First-principles data

- orthorhombic Sn$_2$ZnIn$_2$Mg (Ibam): GGA-PBEsol enthalpy of formation -0.01 eV/atom
- Laves phase Ni$_3$Ti$_2$Si: r²SCAN enthalpy of formation -0.64 eV/atom
- Br₉Cr₂LiRb₃ (P-3m1): r²SCAN+U+rVV10 enthalpy of formation -1.49 eV/atom
- orthorhombic Li$_2$SiO$_3$ (Cmc2$_1$): optB86b-vdW enthalpy of formation -2.66 eV/atom; vs experiment: formation enthalpy = -1648 kJ/mol (powder, 298.15 K, hydrofluoric acid solution calorimetry)
- TlNiAtO6 (P312): r²SCAN+U enthalpy of formation -0.62 eV/atom
- cubic Cs$_2$TeI$_6$ (Fm$\bar{3}$m): optB88-vdW (remark: doubtful: it includes the strain energy of another functional's geometry) enthalpy of formation -1.21 eV/atom
- rhombohedral Y$_2$SiSe (R$\bar{3}$m): r²SCAN enthalpy of formation -1.53 eV/atom
- Sc5Ge2 (C2/c): r²SCAN enthalpy of formation -0.64 eV/atom